According to DFT-PBEsol, WP$_2$ (C2/m, monoclinic) (-1.5% uniaxial strain parallel to [100]) has a volume of 14.3 Å³ per atom. In the lab, unstrained WP2 (C2/m) shows a volume of 14.60 Å³/atom (diffraction).